Compound & Symmetry & Case & Functional & 298.15 K entropy [J/(mol K)] & experimental value \\
\hline
As1 Ca2 I1 & R$\bar{3}$m, #166 & - & PBEsol & 158.72 & - \\
As1 B3 P1 Sb1 & P3m1, #156 & - & PET-OMAD-S (machine-learned potential) & 98.28 & - \\
CsBr & R3m & - & PBEsol & 116.58 & CsBr (Pm-3m): standard entropy 113 J/(mol K) (298 K) \\
Al1 As1 Ga1 P1 & R3m, #160 & - & r2SCAN & 103.24 & - \\
Se1 Sr3 Te2 & P$\bar{3}$m1, #164 & - & r2SCAN & 265.20 & - \\
ScSe & P63/mmc & - & PBEsol & 63.82 & - \\
Ba1 Se1 & P6$_3$/mmc, #194 & - & PET-OMAD-S (machine-learned potential) & 93.04 & Ba1 Se1 (Fm-3m): standard entropy 89.6 J/(mol K) (298 K) \\
EuGe2-type BaSi$_2$ & - & at 1 GPa & r2SCAN & 93.63 & - \\
I1 Rb1 & P6$_3$/mmc, #194 & - & PET-OMAD-S (machine-learned potential) & 120.34 & I1 Rb1 (B1, Fm-3m): standard entropy 118.4 J/(mol K) (298.15 K) \\
Au1 O2 Sr1 & P4/mmm, #123 & - & PBEsol & 133.00 & - \\
Si1 Zr2 & I4/mcm, #140 & - & PET-OMAD-S (machine-learned potential) & 86.76 & - \\
Ir2 Ru1 & P$\bar{3}$m1, #164 & - & PBEsol & 99.75 & - \\
Bi2 O2 Se1 & I4/mmm, #139 & at 10 GPa & PBEsol & 151.90 & Bi2 O2 Se1 (I4/mmm): standard entropy 179.9 J/(mol K) (298 K, temperature dependence of measured decomposition pressure) \\
Mg1 Pb2 Se3 & P$\bar{3}$m1, #164 & - & PET-OMAD-S (machine-learned potential) & 273.06 & - \\
GeSiC2 & R3m & - & r2SCAN & 43.16 & - \\
MoSi & P4/nmm & - & PET-OMAD-S (machine-learned potential) & 46.14 & - \\
Au2Sn & I4/mmm & - & PBEsol & 156.54 & - \\
B1 Mg1 & R$\bar{3}$m, #166 & - & PET-OMAD-S (machine-learned potential) & 29.08 & - \\
N2 Ta1 Ti1 & P$\bar{3}$m1, #164 & - & PET-OMAD-S (machine-learned potential) & 74.80 & - \\
CdAlBiS & R3m & - & r2SCAN & 148.64 & - \\
Ag2 S2 Sr1 & P$\bar{3}$m1, #164 & - & PBEsol & 199.85 & - \\
B2 N1 P1 & R3m, #160 & - & PBEsol & 31.280 & - \\
tetragonal ZrO$_2$ & - & at 5 GPa & PBEsol & 52.11 & ZrO2 (α, P21/c) at ambient pressure: standard entropy 12.03 cal/(mol K) (298 K) \\
B4 MgSe & - & - & r2SCAN & 64.40 & MgSe (rock salt, Fm-3m): standard entropy 62.76 J/(mol K) (298 K) \\
HfGeSe & P4/nmm & - & PET-OMAD-S (machine-learned potential) & 103.08 & - \\
Al2 Rh1 Ti1 & P$\bar{6}$m2, #187 & - & r2SCAN & 105.56 & - \\
Ca4P2O & I4/mmm & - & r2SCAN & 204.40 & - \\
Ca2 I1 Sb1 & R$\bar{3}$m, #166 & - & PET-OMAD-S (machine-learned potential) & 177.64 & - \\
Co2 Ru1 Si3 & P4/mmm, #123 & - & PBEsol & 159.30 & - \\
zircon-type BiVO$_4$ & - & - & PBEsol & 144.30 & - \\
WMo2Ta & P4/mmm & - & PET-OMAD-S (machine-learned potential) & 125.88 & - \\
MgAgP & P4/nmm & - & r2SCAN & 107.19 & - \\